First-principles data

## Sc-Rh-Pt compound ScRhPt2 (P4/mmm, No. 123), -2% strain applied along the [100] axis
DFT-r2SCAN results
cell length c: 4.025 Å
mass density: 14.60 g cm⁻³
mean NN distance: 2.758 Å
minimum first-shell distance around Pt: 2.758 Å
largest Pt–ligand distance in the first coordination shell: 2.821 Å
average strain perpendicular to the loading direction: 0.714 %

## Ca-Pd-Zn compound CaPd2Zn2 (Fmmm, No. 69)
DFT-PBEsol results
cell length c: 11.35 Å
mass density: 6.983 g cm⁻³
mean NN distance: 2.643 Å
average distance d_avg from Ca to the 16 nearest atoms: 3.298 Å

## 4H-SnS2 (P63mc, No. 186), Se atom occupying a Sn lattice site, 12.5% Se doping
HSE06+D3 results
remark: doubtful: two programs disagree under rVV10
cell length c: 12.16 Å

## Co-In compound CoIn3 (P42/mnm, No. 136), (100)-plane biaxial strain: +1.6%
DFT-r2SCAN results
cell length c: 7.192 Å
mass density: 7.992 g cm⁻³
mean NN distance: 2.604 Å
minimum first-shell distance around In: 2.574 Å
largest In–ligand distance in the first coordination shell: 2.761 Å
ε_zz (z normal to the (100) plane): -1.111 %
measured: unstrained CoIn3 (P42/mnm): a = 6.834, c = 7.092 Å (diffraction)

## GaBNP (P3m1, No. 156), (10-10)-plane biaxial strain: -4.5%
DFT-r2SCAN results
cell length c: 5.119 Å
mass density: 4.751 g cm⁻³
mean NN distance: 1.737 Å
minimum first-shell distance around P: 1.930 Å
largest P–ligand distance in the first coordination shell: 1.976 Å
ε_zz (z normal to the (10-10) plane): 1.887 %